DFT results

We ran r²SCAN on CdIr2Se4 (Fd-3m) and found that its crystal density is 8.75 g/cm³ and its cohesive energy (E_coh) is 4.11 eV/atom.
We ran r2SCAN+rVV10 on Tl4ZrTe4 (R-3) and found that its shear elastic modulus is 8 GPa and its E-modulus is 22 GPa.
We ran r²SCAN on CaGaAlSe2S2 (P21) (+0.8% biaxial strain in the (010) plane) and found that its average volume per atom is 24.8 Å³ per atom.
When holes in CaSc2Se4 (P2/m) is calculated with HSE06+SOC, the (PF/τ)_max (300 K, abs(S) ≥ 100 μV/K) is 3.2 ×10¹⁰ W/(m K² s) and the (PF/τ)_max (600 K, abs(S) ≥ 100 μV/K) is 13 ×10¹⁰ W/(m K² s).
When Cd5InHg2Zn4S12 (P3m1) (far pair) is calculated with HSE06 (remark: doubtful: it includes the strain energy of another functional's geometry), the energy change ΔE on forming the pair from isolated defects is 0.190 eV.
When Ru2SbTa (P4/mmm) is calculated with PET-MAD-S 1.6 (machine-learned potential), the bulk modulus B_0 is 205 GPa.
When F7LuZr (P2_1) is calculated with r²SCAN, the absolute value of the nuclear quadrupole coupling constant of zirconium is 10.2 MHz and the highest-frequency Zr NQR line is 2.72 MHz.
When Ba2Cu3F12 (P-1) is calculated with r²SCAN, the 5p orbital population per Ba atom (occupied states) is 6.0, the VBM-referenced center of mass of the occupied Ba 5p partial DOS is -10.21 eV, the 3d orbital population per Cu atom (occupied states) is 8.8, the VBM-referenced center of mass of the occupied Cu 3d partial DOS is -3.73 eV, the 2p orbital population per F atom (occupied states) is 5.7 and the VBM-referenced center of mass of the occupied F 2p partial DOS is -3.46 eV.
We ran r2SCAN+U on Cr2InO6V (R3) and found that its distance to the convex hull is 40 meV atom⁻¹ and its crystal density is 5.77 g/cm³.
When NaO12P3V3 (Ima2) is calculated with r2SCAN+U, the V_zz at the Na nucleus is -0.52 ×10²¹ V/m², the electric field gradient asymmetry η at the sodium nucleus is 0.59, the absolute value of the nuclear quadrupole coupling constant of sodium is 1.30 MHz and the highest-frequency Na NQR line is 0.684 MHz.
We ran r²SCAN on a-GaInSnOx (Ga:In:Sn = 34:34:32) (remark: a learned potential made the glass) and found that its DC dielectric constant is 15.233.
We ran r2SCAN+rVV10 on LaTe3Y (Cmcm) (at 600 K) and found that its frequency at which the normalised accumulated lattice thermal conductivity for 100 nm crystallites reaches 50% is 60 cm⁻¹ and its frequency at which the normalised accumulated lattice thermal conductivity for 100 nm crystallites reaches 90% is 141 cm⁻¹.
When CuFeO2 (R-3m) is measured, the formation enthalpy is -512.9 kJ/mol, or -1.329 eV/atom (298 K, Kubaschewski's thermochemical tables). We ran r2SCAN+U on 2H-CuFeO2 (P6_3/mmc) and found that its ΔH_f is -1.26 eV/atom.
We ran r²SCAN on In2Mg2Rh3 (R-3m) and found that its absorptive part of the interband relative permittivity at 0.5 eV is 56, its absorptive part of the interband relative permittivity at 0.75 eV is 47, its absorptive part of the interband relative permittivity at 1 eV is 28, its absorptive part of the interband relative permittivity at 1.25 eV is 19, its absorptive part of the interband relative permittivity at 1.5 eV is 20 and its absorptive part of the interband relative permittivity at 2 eV is 14.
When O20VZr9 (P1) is calculated with r2SCAN+U, the elastic stiffness constant C44 is 74.2 GPa, the elastic stiffness constant C55 is 48.5 GPa, the elastic stiffness constant C66 is 97.5 GPa, the elastic stiffness constant C14 is 5.5 GPa, the elastic stiffness constant C15 is 20.5 GPa and the elastic stiffness constant C16 is 21.6 GPa.
We ran r2SCAN+rVV10 on Se2Ta3Te4 (C2/m) and found that its V_zz at the Se nucleus is 8.87 ×10²¹ V/m² and its electric field gradient asymmetry η at the selenium nucleus is 0.12.
We ran r²SCAN on B4BaS7 (Pmn2_1) (remark: without LO-TO splitting) and found that its ω_max(Γ) is 784 cm⁻¹.
When RhSbY2 (P2_1/m) is calculated with r²SCAN, the absorptive part ε_2 of the interband dielectric function averaged from 800 to 2500 nm is 25.
We ran r2SCAN+rVV10 on Pnma Ca2Ge(100) on Cmc21 Si2N2O(010) and found that its work of interfacial separation is 2.56 J/m2, its shortest interatomic distance across the interface is 2.32 Å and its interfacial dipole is -1.35 eV.
We ran LAK on CsKIn2O2 (Cm) (remark: doubtful: it includes the strain energy of another functional's geometry) and found that its ΔH_f is -1.34 eV/atom.
When AcCrO4F (C2/m) is calculated with r²SCAN, the electron density-of-states effective mass is 2.5 mₑ, the N_c at 300 K is 1e+20 per cm³, the E_CB2 − E_CB1 is 0.09 eV, the effective mass of holes is 7.5 mₑ, the hole density-of-states effective mass is 7.8 mₑ and the N_v at 300 K is 5.5e+20 per cm³.
We ran HSE06 on a random alloy of MgxZn1−xTe (x = 0.886) (P6_3mc) and found that its calculated band gap including spin-orbit coupling is 2.91 eV and its calculated band-gap bowing is 0.86 eV.
We ran HSE06 on Nd3Ti4O12 (Pnma) (remark: 4f levels left out) and found that its calculated smallest valence-to-conduction band separation at the same k-point is 1.47 eV.
We ran r²SCAN on B4MgO7 (Cmcm) (at 600 K) and found that its Λ_median of heat-carrying phonons is 32 nm, its κ-weighted median phonon speed is 5.9 km/s and its median relaxation time τ of the heat carriers is 5.4 ps.
We ran r²SCAN on the 121Sb Mössbauer spectrum of Ca2CoO6Sb (P2_1/c) and found that its δ_IS (Sb, rel. to InSb) is 7.92 mm/s and its electric field gradient asymmetry η at the antimony nucleus is 0.30.
When BeCo3Ta2 (R-3m) is calculated with OFR2, the calculated energy band gap is 0.00 eV.
We ran r²SCAN on a largely disordered Zr3Ca gate on a-Al2O3, with 4.5 interfacial O atoms per nm² (remark: a learned potential made the glass) and found that its Φ_m of the separated electrode is 3.051 eV.
We ran r²SCAN on Mg3Zn2Ga (P4/mmm) and found that its distance between the nearest magnesium and zinc atoms is 2.82 Å and its distance between the nearest magnesium and gallium atoms is 2.90 Å.
When B2 CdY is calculated with r²SCAN (remark: metallic, and in good metals electrons carry most of the heat), the Wiedemann–Franz electronic thermal conductivity at 300 K is 26 W/m·K, the bulk-to-shear modulus ratio is 1.97, the longitudinal wave velocity is 4.02 km/s, the shear-wave speed c_s is 2.21 km/s, the mean sound velocity v_m is 2.46 km/s, the Θ_D is 247 K and the minimum lattice thermal conductivity is 0.53 W/m·K.
We ran r²SCAN on Sc6Ni16Ga7 (Fm-3m) and found that its 3d orbital population per Sc atom (occupied states) is 1.8, its barycentre of the filled part of the Sc 3d band referenced to the Fermi energy is -2.13 eV, its 3d orbital population per Ni atom (occupied states) is 8.9, its barycentre of the filled part of the Ni 3d band referenced to the Fermi energy is -2.02 eV, its 4s orbital population per Ga atom (occupied states) is 1.2 and its barycentre of the filled part of the Ga 4s band referenced to the Fermi energy is -7.59 eV.
When AlC3S6Ta6 (C2/m) is calculated with r²SCAN, the elastic stiffness constant C46 is -10.0 GPa.
We ran HSE06 on Cd2H2Mg2O5 (P-3m1) and found that its calculated energy band gap is 2.75 eV.